Ba₂YNbO₆ in Pn3̄ by HSE → calculated band gap with SOC 4.47 eV [measured: Ba2YNbO6 (Fm-3m): band gap = 3.8 eV (powder, diffuse reflectance)]
Ga₂GeO₅ in Cmcm, point defect Oᵢ, in the growth regime where the defect forms most readily by r2SCAN with HSE06 band edges → defect formation energy at mid-gap 3.69 eV
Li₂MgH₄ in P4₁22 by r2SCAN+rVV10 → net magnetization 0.00 μB/atom
VCrPt2 in P4/mmm by DFT-LDA (remark: doubtful) → V/N 13.2 Å^3/atom
Th₄C₅ in I4̄2d by r²SCAN → net magnetization 0.00 μB/atom
wurtzite ZnO in P63mc, N on O's site next to a vacancy of Zn by HSE (remark: N_O–v_Zn can rearrange into a lower defect) → net spin magnetic moment ms at defect charge +1 2 Bohr magnetons, net spin magnetic moment ms at defect charge -2 1 Bohr magnetons
CsCl-type PdIn, point defect Ca_Pd, 1 in every 16 substituted by GGA-PBEsol → ΔE_sub 1.08 eV
LuNbO₄ in P2/c, point defect v_O, at (x, y, z) = (0.26, 0.44, 0.98), Wyckoff 4g by HSE (remark: further charges may be stable) → (+2/+1) double donor level above the valence band 3.62 eV, (+2/+1) double donor level below the conduction band 1.35 eV, (+1/0) donor level above the valence band 3.72 eV, (+1/0) donor level below the conduction band 1.25 eV
Li₂GeSe₂Te in Imm2 by GGA-PBEsol → bulk modulus B0 28 GPa
InGa₂N₃ in Cmc2₁ by r²SCAN → V/N 12.6 Å^3/atom
Sr₂PdGe₃ in Fmmm by r²SCAN → reflectivity at 450 nm 42 %, reflectivity at 550 nm 39 %, reflectivity at 633 nm 39 %, reflectivity at 650 nm 40 %
VCu in Pm3̄m by GGA-PBEsol → density of states within about 0.2 eV of the Fermi energy 1.053 states/eV per atom, mean Fermi velocity ⟨vF⟩ 2.146 10⁵ m/s